tetragonal Tl2HgSiTe4 (I-42m, no. 121) / HSE06 hybrid DFT / computed energy gap 0.88 eV
monoclinic Ga2Al4As3Sb3 (Cm, no. 8), (100)-plane biaxial strain: -0.75% / DFT (PBEsol) / E_strain 0.904 meV per atom / mean biaxial stress (tension positive) -0.716 GPa
HgInO2 (P63/mmc) / SCAN / V/N 15.9 A^3/atom
Ti3O (Fddd) / DFT (PBEsol) / magnetic moment per atom 0.00 μB/atom
hexagonal Fe2SeTe (P-6m2, no. 187), (11-20) facet, film thickness 4.0 Å / DFT (PBE) / surface energy σ 0.28 J m-2
triclinic MoSI (P-1, no. 2) / HSE06 hybrid DFT / computed energy gap 0.80 eV
delafossite copper aluminum oxide (R-3m, no. 166), gap: HSE06 / the Bethe-Salpeter equation (on r2SCAN's bands) / E_b^BSE (lowest singlet exciton) 0.515 eV / energy offset ΔE of the lowest optically bright exciton from the lowest singlet state 0.000 meV / splitting between the lowest singlet and the first non-dark singlet 0.000 meV / total oscillator strength per unit volume of the lowest-energy bright exciton 13.42 per nm³ / lowest bright exciton oscillator strength for optimally polarised light 20.1 per nm³ / exciton singlet–triplet splitting 140.5 meV
O3-sodium cobalt oxide (R-3m, no. 166), (0001)-plane biaxial strain: +1% / r2SCAN meta-GGA / E_strain 2.197 meV per atom / mean biaxial stress (tension positive) 3.901 GPa
tetragonal RbTlAl2Te4 (I422, no. 97) / HSE06 hybrid DFT / computed energy gap 2.72 eV
orthorhombic Fe2Co3Ni3 (Pmmm, no. 47) / PET-OMat-S (machine-learned potential) / V/N 11.0 A^3/atom
monoclinic Rb3LiPd2O4 (P2/m, no. 10) / r2SCAN meta-GGA / density ρ 4.65 g/cm³ / signed distance to the hull of all other phases (positive above) 114 meV per atom / E_coh 3.45 eV atom⁻¹
cubic Cs2CaOsO6 (Fm-3m, no. 225) / DFT (PBE) / computed energy gap 1.15 eV
hexagonal Ti3S4 (P63/m, no. 176) / r2SCAN meta-GGA / minimum ħω_p over polarizations 1.65 eV / solar absorptance of a flat surface 54 % / visible light transmittance of a film 200 nm thick 0.0 % / ratio of the second-largest to the largest principal plasma energy 1
AlOF (Pmn21) / r2SCANh / formation enthalpy -3.51 eV atom⁻¹
NaBiCl4 (P-1) / r2SCAN+rVV10 / formation enthalpy -1.54 eV atom⁻¹
orthorhombic SrNiGe2 (Cmcm, no. 63) / r2SCAN+rVV10 / spin polarization P of the electric current (P < 0 for minority spin) 0.0 % / root mean square Fermi velocity 5.46 10⁵ m/s / minimum plasma energy ħω_p over all directions 3.23 eV / resistivity scaling figure of merit ρ_0 × λ 13.9 10⁻¹⁶ Ω m² / ρ_0λ along the optimal transport axis 9.8 10⁻¹⁶ Ω m² / ρλ along the worst axis 24.7 10⁻¹⁶ Ω m²
orthorhombic InHfF7 (Amm2, no. 38) / r2SCAN meta-GGA / density ρ 4.88 g/cm³ / signed distance to the hull of all other phases (positive above) 51 meV per atom / E_coh 5.12 eV atom⁻¹
CaF2-type cobalt disilicide, (111) facet, film thickness 15.3 Å / optB88-vdW / computed energy gap 0.00 eV
tetragonal Ti2RuCu (P4/mmm, no. 123) / r2SCAN meta-GGA / DOS near E_F (about ±0.2 eV) 0.921 states/eV per atom / average Fermi velocity 2.673 10⁵ m/s / Hill shear modulus 69.85 GPa / Young's modulus (Voigt–Reuss–Hill average) 185.5 GPa / c11 286.7 GPa / c12 140.8 GPa
lonsdaleite (carbon) / PET-OMAD-S (machine-learned potential) / c44 433.8 GPa / ν (Hill average) 0.086 / empirically estimated Vickers hardness 74.19 GPa / aggregate compressional wave velocity V_P 17.51 km/s / transverse acoustic velocity v_T in polycrystalline form 11.79 km/s / Debye temperature from elastic wave velocities 2152 K; vs experiment: C (diamond, Fd-3m): Poisson's ratio 0.07 (indenter), Knoop hardness 7000 kgf/mm² (natural), longitudinal speed of sound 18.2 km/s (298 K), transverse speed of sound 12300 m/s, Debye temperature 2240 K (from elastic constants)
tetragonal Ca2MoWO8 (I-4, no. 82) / DFT (PBEsol) / bulk modulus K 82 GPa
rocksalt scandium antimonide (Fm-3m, no. 225) / r2SCAN+rVV10 / V/N 25.1 A^3/atom; vs experiment: volume 25.14 Å³/atom (diffraction)
orthorhombic LiNiRuGe (Pnma, no. 62) / r2SCAN meta-GGA / magnetic moment per atom 0.00 μB/atom
monoclinic LaNbS4 (C2/c, no. 15) / DFT (PBEsol) / formation enthalpy -1.41 eV atom⁻¹